DFT results

[GGA-PBE] monoclinic LiYbW2O8 (space group #13): volume = 12.5 Å³/atom; vs measured: volume = 11.82 Å³/atom (diffraction)
[r²SCAN] tetragonal LiSr4Si4N8F (space group #104), at 300 K: cubic forces at classical thermal displacements percent of harmonic = 13, four phonon percent of heat carrying phonons scattering = 6, tunnelling percent of conductivity = 11
[r²SCAN+rVV10 with HSE06 band edges] In2Se3-tet/SbI3 bilayer (remark: this method failed a lab check: barrier for holes): hole barrier from the lower sheet into the upper = -0.946 eV
[HSE06 + SOC] cubic Rb3OBr (space group #221), holes: highest power factor over relaxation time (300 K) = 46 ×10¹⁰ W/(m K² s), highest power factor over relaxation time (600 K) = 93 ×10¹⁰ W/(m K² s), highest power factor over relaxation time (900 K) = 120 ×10¹⁰ W/(m K² s)
[r²SCAN] trigonal EuRhTeO6 (space group #163): mean Bader charge (Eu) = 2.13 e, mean Bader charge (Rh) = 1.48 e, mean Bader charge (Te) = 3.36 e, mean Bader charge (O) = -1.16 e
[rVV10] C16H8Br8GaS4Se8 (space group C2/c), -0.5% uniaxial strain along [001]: calculated band gap = 0.00 eV
[r²SCAN] cubic La3Ni6Zn2 (space group #229): states at the Fermi level = 0.57 per eV per atom
[HSE06, corrected for spin-orbit coupling] AsI3 (space group R-3): calculated least direct gap = 3.00 eV
[r²SCAN] monoclinic Li2SrNpSe4 (space group #10): electron mass (along b) = 3.8 m_e, electron mass (at 2° from [10−1]) = 12 m_e, electron mass (at 6° from [101]) = 50 m_e
[r²SCAN] tetragonal SrCu2Al2 (space group #129): electrons per atom (filled shells, Cu 3d) = 9.7, band centre from the Fermi level (filled shells, Cu 3d) = -3.33 eV, electrons per atom (filled shells, Al 3p) = 2.6, band centre from the Fermi level (filled shells, Al 3p) = -2.35 eV
[r²SCAN+rVV10] amorphous ZrO2-BaO (molar ratio 75:25) (remark: a learned potential made the glass): density = 5.40 g/cm³
[r²SCAN] tetragonal Sr2Pd4GaGe3 (space group #115): unscreened plasma energy of free electrons = 4.84 eV, least unscreened plasma energy over polarisations = 3.64 eV, lowest plasmon = 12.83 eV, plasmonic quality −ε1/ε2 at 633 nm = 1.2, sunlight absorbed by an opaque piece = 31 %, daylight through a 10 nm film = 42 %
[r²SCAN+rVV10] orthorhombic Zn(NH3)CO3 (space group #33): electrons per atom (filled shells, Zn 3d) = 9.9, band centre from the valence band top (filled shells, Zn 3d) = -4.28 eV, electrons per atom (filled shells, C 2p) = 1.4, band centre from the valence band top (filled shells, C 2p) = -6.05 eV, electrons per atom (filled shells, O 2p) = 4.9, band centre from the valence band top (filled shells, O 2p) = -3.29 eV
[rev-vdW-DF2] GdAlO3 perovskite (space group #62): elastic constant C33 = 367 GPa, elastic constant C44 = 136 GPa, elastic constant C66 = 150 GPa
[r²SCAN] LaPd2Bi (space group Pmmn): interband ε2 (0.5 eV) = 35, interband ε2 (0.75 eV) = 32, interband ε2 (1 eV) = 32, interband ε2 (1.25 eV) = 26, interband ε2 (1.5 eV) = 23, interband ε2 (2 eV) = 13
[r²SCAN] monoclinic TlTiV4S8 (space group #12): net magnetic moment = 0.00 μB/atom
[r²SCAN+U+rVV10] monoclinic V2OF7 (space group #8): hole mass (normal to the bc plane) = 4.8 m_e
[r²SCAN] tetragonal Ca4GeAs (space group #123): volume = 29.4 Å³/atom
[r²SCAN] hexagonal Ni5CuZn3 (space group #189): resistivity times mean free path along worst axis = 10.3 ×10⁻¹⁶ Ω m², spin polarisation of current = 24 %
[HSE] tetragonal SrPdCuGe2 (space group #119), at 16 GPa: calculated band gap = 0.00 eV
[rVV10] orthorhombic As2Se3 (space group #62) (remark: without LO-TO splitting): highest zone-center phonon frequency = 250 cm-1
[r²SCAN] orthorhombic Zr3Nb3Ir2 (space group #25): density of states within about 0.2 eV of the Fermi level = 0.810 states/eV per atom
[r²SCAN and r²SCAN+rVV10] triclinic TeS (space group #1) (remark: signs depend on the cell's orientation): Pockels coefficient (r31) = -3.63 pm/V, Pockels coefficient (r63) = -3.61 pm/V, Pockels coefficient (r13) = 3.11 pm/V, Pockels coefficient (r23) = -3.08 pm/V, Pockels coefficient (r43) = 2.41 pm/V, Pockels coefficient (r41) = -1.69 pm/V
[r²SCAN] double perovskite Ca2InOsO6: bulk modulus = 166 GPa
[r²SCAN] FeAgZn6 (space group P4/mmm): shear modulus = 38.0 GPa, Young's modulus = 102 GPa, Poisson ratio = 0.34, density = 8.26 g/cm³, hydrostatic bulk modulus = 109 GPa, universal anisotropy index = 1.3
[r²SCAN] rhombohedral Ca3SiO5 (space group R3m), at 600 K: median free path (heat carriers) = 4.4 nm, median speed (heat carriers) = 3.7 km/s, median lifetime (heat carriers) = 1.1 ps
[HSE06 + SOC] GaAsP (87.5% P)/Al0.9375Ga0.0625As0.0625P0.9375 heterostructure on GaAs0.125P0.875(001): electron barrier from the first layer into the second = -0.563 eV, hole barrier from the first layer into the second = 0.604 eV, calculated first layer's gap = 2.149 eV, calculated second layer's gap = 2.190 eV
[r²SCAN] NiMn10N8 (space group C2/m): electrons per atom (filled shells, Ni 3d) = 8.6, band centre from the Fermi level (filled shells, Ni 3d) = -2.50 eV, electrons per atom (filled shells, Mn 3d) = 5.3, band centre from the Fermi level (filled shells, Mn 3d) = -3.71 eV, electrons per atom (filled shells, N 2p) = 4.4, band centre from the Fermi level (filled shells, N 2p) = -5.50 eV
[r²SCAN] trigonal GaAl5 (space group #164): unscreened plasma energy of free electrons = 11.39 eV, lowest plasmon = 15.39 eV, plasmonic quality −ε1/ε2 at 633 nm = 1.9, sunlight absorbed by an opaque piece = 9 %, daylight through a 10 nm film = 7 %, width of hyperbolic range = 0.00 eV
[r²SCAN] trigonal FrNaHgF6 (space group #149): electrons per atom (filled shells, Hg 5d) = 9.3, band centre from the valence band top (filled shells, Hg 5d) = -5.42 eV, electrons per atom (filled shells, F 2p) = 5.6, band centre from the valence band top (filled shells, F 2p) = -1.70 eV
[r²SCAN with HSE06 band edges] Nb3Ir on InGaP2(110) (remark: this method failed its lab check): hole barrier = 1.26 eV
[r²SCAN with HSE06 band edges] orthorhombic MgSeO4 (space group #63), point defect Cu_Mg, in equilibrium with the phases into which the crystal would decompose: formation energy with Fermi level at valence band top (charge -1) = 4.30 eV